According to DFT-PBEsol, Fr₂HfF₆ in P-3m1, no. 164 has a bulk modulus B of 22 GPa.

According to DFT-r2SCAN, Y₄AlSeS₂ in P2/m, no. 10 has a bulk modulus B of 76 GPa.

At the rVV10 level, CO₂-III shows a bulk modulus B of 10 GPa. In experiments on CO2 (Pa-3), the bulk modulus is 8 GPa (from measured speeds of sound).

According to r2SCAN+U, gamma-CuMoO₄ has a bulk modulus B of 96 GPa. As measured, CuMoO4 (α, P-1) has a bulk modulus of 67 GPa (second-order Birch-Murnaghan fit, B' fixed at 4, high-pressure powder XRD).

At the DFT-r2SCAN level, Pt₄Ag in R-3m, no. 166 shows a bulk modulus B of 229 GPa.

According to DFT-r2SCAN, Ir₂ZnAl₈ in C2/m, no. 12 has a bulk modulus B of 135 GPa.

According to DFT-r2SCAN, ThFe₂Al in Pmma, no. 51 has a bulk modulus B of 92 GPa.

At the DFT-PBEsol level, FeCo3Mn4 in Im-3m shows a bulk modulus B of 231 GPa.